{"formula": "PdPt5Cu2", "sg": "I4/mmm", "xc": "hybrid DFT (HSE06)", "cell volume per atom [Å^3/atom]": 14.3}
{"formula": "CoPtAg2Al4", "sg": "#99", "xc": "DFT (PBEsol)", "cell volume per atom [Å^3/atom]": 14.4}
{"formula": "C8H6Br2Cl2CuN4", "sg": "#14", "xc": "r2SCAN+rVV10", "cell volume per atom [Å^3/atom]": 13.2, "experiment": "volume 13.50 Å³/atom (130 K, diffraction)"}
{"formula": "ScPdP", "sg": "#189", "xc": "DFT (r2SCAN)", "cell volume per atom [Å^3/atom]": 15.8}
{"formula": "andalusite-type Al2GeO5", "xc": "hybrid DFT (HSE06)", "cell volume per atom [Å^3/atom]": 11.3}
{"formula": "C10F8", "sg": "#14", "case": "0.5 GPa", "xc": "PET-OMat-S+D3(BJ) (machine-learned potential)", "cell volume per atom [Å^3/atom]": 12.4, "experiment": "C10F8 (P21/c) at ambient pressure: volume 11.76 Å³/atom (100 K, diffraction)"}
{"formula": "ZrCu", "sg": "#8", "xc": "DFT (r2SCAN)", "cell volume per atom [Å^3/atom]": 17.4}
{"formula": "NaInCl2", "sg": "Cm", "xc": "r2SCAN+rVV10", "cell volume per atom [Å^3/atom]": 26.4}
{"formula": "Zr2HfS2Se4", "sg": "#156", "xc": "rev-vdW-DF2", "cell volume per atom [Å^3/atom]": 24.1}
{"formula": "scandium monogermanide", "sg": "#63", "xc": "hybrid DFT (HSE06)", "cell volume per atom [Å^3/atom]": 19.0}
{"formula": "TaNbTe4", "sg": "#160", "xc": "optB86b-vdW", "cell volume per atom [Å^3/atom]": 26.3}
{"formula": "LiMn3S4F2", "sg": "#164", "case": "-2% uniaxial strain parallel to [11-20]", "xc": "rVV10", "cell volume per atom [Å^3/atom]": 16.0}
{"formula": "dibarium silicate", "sg": "#11", "xc": "DFT (PBEsol)", "cell volume per atom [Å^3/atom]": 17.4, "experiment": "Ba2SiO4 (Pnma): volume 15.84 Å³/atom (diffraction)"}
{"formula": "CsAcSe2", "sg": "#194", "xc": "hybrid DFT (HSE06)", "cell volume per atom [Å^3/atom]": 38.7}
{"formula": "La2In8Al", "sg": "#123", "xc": "DFT (r2SCAN)", "cell volume per atom [Å^3/atom]": 26.6}
{"formula": "Ta2Nb2GeSi", "sg": "#99", "xc": "LAK", "cell volume per atom [Å^3/atom]": 17.2}
{"formula": "Si3Ge2Sn", "sg": "I-4m2", "xc": "PET-MAD-S 1.6 (machine-learned potential)", "cell volume per atom [Å^3/atom]": 23.2}
{"formula": "Fe6Ga2B", "sg": "#58", "xc": "revTPSS", "cell volume per atom [Å^3/atom]": 11.1}
{"formula": "NaReBr6", "sg": "#12", "xc": "r2SCAN+rVV10", "cell volume per atom [Å^3/atom]": 29.1}
{"formula": "PbIn2S4", "sg": "#63", "xc": "DFT (r2SCAN)", "cell volume per atom [Å^3/atom]": 22.7, "experiment": "PbIn2S4 (Pnma): volume 22.13 Å³/atom (diffraction)"}
{"formula": "HfZrB4", "sg": "#191", "xc": "DFT (PBEsol)", "cell volume per atom [Å^3/atom]": 9.9}
{"formula": "CsClO2", "sg": "#63", "xc": "DFT (r2SCAN)", "cell volume per atom [Å^3/atom]": 23.1}
{"formula": "InZnF3", "sg": "#221", "xc": "DFT (r2SCAN)", "cell volume per atom [Å^3/atom]": 14.0}
{"formula": "RhCo3Pt2", "sg": "#10", "xc": "PET-OMat-S (machine-learned potential)", "cell volume per atom [Å^3/atom]": 13.2}
{"formula": "SrCuZn(PO4)2", "sg": "#2", "xc": "r2SCAN+U", "cell volume per atom [Å^3/atom]": 11.7}
{"formula": "Sc3C2", "sg": "#166", "xc": "DFT (r2SCAN)", "cell volume per atom [Å^3/atom]": 16.9}
{"formula": "In3AlP3As", "sg": "#25", "xc": "DFT (PBEsol)", "cell volume per atom [Å^3/atom]": 24.7}
{"formula": "AgCuIrO4", "sg": "#74", "xc": "DFT (r2SCAN)", "cell volume per atom [Å^3/atom]": 12.2}
{"formula": "NbIrGe", "sg": "#62", "xc": "DFT (r2SCAN)", "cell volume per atom [Å^3/atom]": 15.6, "experiment": "volume 15.52 Å³/atom (diffraction)"}
{"formula": "Sr4CoAg3", "sg": "#166", "xc": "DFT (r2SCAN)", "remark": "not the ground state", "cell volume per atom [Å^3/atom]": 29.2}
{"formula": "LiH", "sg": "F-43m", "xc": "r2SCAN+rVV10", "cell volume per atom [Å^3/atom]": 9.8, "experiment": "LiH (Fm-3m): volume 8.16 Å³/atom (diffraction)"}
{"formula": "NbPd2", "sg": "Immm", "case": "+2.4% biaxial strain in the (001) plane", "xc": "hybrid DFT (HSE06)", "cell volume per atom [Å^3/atom]": 15.9}